Simulation summary

GeSi5 in I-4m2 | DFT (PBEsol) | lowest optical phonon at the zone centre (negative if imaginary): 108.3 cm⁻¹ | mean linear thermal expansion coefficient at 300 K: 2.887 10⁻⁶/K | mean Grüneisen parameter at 300 K: 0.466 | heat capacity at constant pressure at 300 K: 123.24 J/(mol K) | entropy at 298.15 K: 129.72 J/(mol K)
ordered Cd0.5Zn0.5S in P-4m2, No. 115 | PET-OMAD-S (machine-learned potential) | lowest optical phonon at the zone centre (negative if imaginary): 69.72 cm⁻¹ | mean linear thermal expansion coefficient at 300 K: 4.982 10⁻⁶/K | mean Grüneisen parameter at 300 K: 0.578 | heat capacity at constant pressure at 300 K: 45.86 J/(mol K) | entropy at 298.15 K: 65.78 J/(mol K)
LiMgPdSn in F-43m, No. 216 | PET-OMAD-S (machine-learned potential) | lowest optical phonon at the zone centre (negative if imaginary): 128.6 cm⁻¹ | mean linear thermal expansion coefficient at 300 K: 18.28 10⁻⁶/K | mean Grüneisen parameter at 300 K: 1.849 | heat capacity at constant pressure at 300 K: 94.36 J/(mol K) | entropy at 298.15 K: 129.12 J/(mol K)
chalcopyrite CuGaSe2 | PET-OMAD-S (machine-learned potential) | lowest optical phonon at the zone centre (negative if imaginary): 60.40 cm⁻¹ | mean linear thermal expansion coefficient at 300 K: 8.158 10⁻⁶/K | mean Grüneisen parameter at 300 K: 0.895 | heat capacity at constant pressure at 300 K: 95.24 J/(mol K) | entropy at 298.15 K: 147.56 J/(mol K); vs experimental value: linear thermal expansion coefficient 5.2 10⁻⁶/K (along c, 295 K)